- RbCs2AsCl6 (space group Fm-3m): HSE theoretical VBM–CBM gap 4.28 eV
- W2NbCrLi4O12 (space group P1): HSE theoretical VBM–CBM gap 3.34 eV
- PdAg intermetallic (space group Fd-3m): HSE12 theoretical VBM–CBM gap 0.00 eV
- SrIr4SnP2 (space group P4/mmm): r²SCAN theoretical VBM–CBM gap 0.00 eV
- La7AsS5 (space group Cmcm): HSE theoretical VBM–CBM gap 0.00 eV
- C12H11BrN2O (space group P-1): r²SCAN+rVV10 theoretical VBM–CBM gap 3.25 eV
- C12H8N2NaO8P (space group P-1): HSE theoretical VBM–CBM gap 3.51 eV
- Na2HgGeTe4 (space group I-42m): HSE theoretical VBM–CBM gap 0.54 eV
- Fe0.5In1.5O3 (space group R-3c), random-alloy phase: HSE theoretical VBM–CBM gap 3.02 eV
- ZnSiAs1.5P0.5 (space group I-42d), random-alloy phase: HSE theoretical VBM–CBM gap 1.76 eV
- cesium lead indium chloride CsPbInCl6 (space group P312), biaxially strained by -0.75% in the (0001) plane: HSE theoretical VBM–CBM gap 4.59 eV
- CoFe2V3P6O24 (space group P1): HSE theoretical VBM–CBM gap 1.27 eV
- Ac2NI3 (space group Pbcn): HSE theoretical VBM–CBM gap 3.47 eV
- LaAuInGa2 intermetallic (space group Imm2): HSE theoretical VBM–CBM gap 0.00 eV
- orthorhombic perovskite MnLaO3: HSE (remark: The relaxation evened out unequal bonds, which can close an insulator's gap, so this zero is probably false) theoretical VBM–CBM gap 0.00 eV; vs experiment: band gap 1.3 eV (orthorhombic perovskite)
- CdO (space group Pm-3m): M06-SX theoretical VBM–CBM gap 0.00 eV; vs experiment: CdO (phase not stated): band gap 0.84 eV (indirect)